First-principles data

r2SCAN+rVV10 run on orthorhombic rubidium manganese sulfide Rb2Mn3S4 [Ibam, no. 72] finished: volume = 24.0 Å³/atom
PET-OMAD-S (machine-learned potential) run on orthorhombic SrSi (strontium monosilicide) [Cmcm, no. 63] finished: volume = 26.7 Å³/atom; vs observed: volume 27.64 Å³/atom (diffraction)
PBE run on hexagonal B2FKO3 [P6_3, no. 173] finished: volume = 12.3 Å³/atom
PBEsol+SOC run on zinc-blende InP [F-43m], at 3 GPa finished: volume = 24.4 Å³/atom; vs observed: InP (F-43m) at ambient pressure: volume 25.27 Å³/atom (diffraction)
PBE+D3(BJ) run on CdCl2-type CdBr2 [R-3m], at 1 GPa finished: volume = 27.8 Å³/atom
PBE run on orthorhombic YHfCoNi intermetallic [Pmc2_1, no. 26], +1.6% [100] uniaxial strain finished: volume = 17.8 Å³/atom
r2SCAN run on hexagonal Ge4Sb2ScV6 [P6/mmm, no. 191] finished: volume = 16.1 Å³/atom
optB88-vdW run on hexagonal RuIr intermetallic [P-6m2, no. 187] finished: volume = 14.3 Å³/atom